Computed values

Al2SrCa2As4 (C2/m, #12) (+4.5% shear strain between [001] and [010]) was studied in hybrid DFT (HSE06) (remark: doubtful: the run may have ended in a false, metastable or unconverged electronic or spin state), where its calculated band gap equals 0.53 eV. Within HISS, CeIrSn3 (I4mm) (on the lattice of CeIrGe3) is found to have a calculated band gap of 0.00 eV. TcUC2 (Pnma, #62) was studied in HSE12, where its calculated band gap equals 0.00 eV. Within hybrid DFT (HSE06), V2ThHgO8 (I-4m2, #119) is found to have a calculated band gap of 4.12 eV. Within HSE06@PBE, PbHfO3 (Amm2) is found to have a calculated band gap of 3.68 eV. Experiment gives PbHfO3 (perovskite, Pbam) a band gap of 3.4 eV (optical measurement). Within GW (G₀W₀@r²SCAN), double perovskite BiYBa2O6 (Fm-3m, #225) is found to have a calculated band gap of 4.31 eV. Within hybrid DFT (HSE06), SnThK2S4 (P2/m, #10) (on the lattice of Rb2ThSnS4) is found to have a calculated band gap of 2.16 eV. SnNa2Se3 (Cmc2_1, #36) was studied in hybrid DFT (HSE06), where its calculated band gap equals 2.28 eV. NiMgP (P-62m, #189) was studied in DFT (r2SCAN), where its calculated band gap equals 0.00 eV. SnRh2Zr2 (P4/mbm, #127) was studied in DFT (r2SCAN), where its calculated band gap equals 0.00 eV. D03 AlCu3 (-1.5% uniaxial strain along [111]) was studied in hybrid DFT (HSE06), where its calculated band gap equals 0.00 eV. Within hybrid DFT (HSE06), a randomly substituted solid solution of MgRh0.5Al1.5O4 (Fd-3m, #227) is found to have a calculated band gap of 4.16 eV. Within hybrid DFT (HSE06), CuCr4O12 (C2) is found to have a calculated band gap of 1.47 eV. Within HSE06+D3, chalcopyrite CuAlS2 (I-42d) is found to have a calculated band gap of 3.13 eV. In experiments on it, the band gap is 3.5 eV (optical absorption and thermoreflectance). Within hybrid DFT (HSE06), PdO2 (R-3m, #166) is found to have a calculated band gap of 2.73 eV. Ta3VW2C3 (P3m1) was studied in DFT (r2SCAN), where its calculated band gap equals 0.00 eV.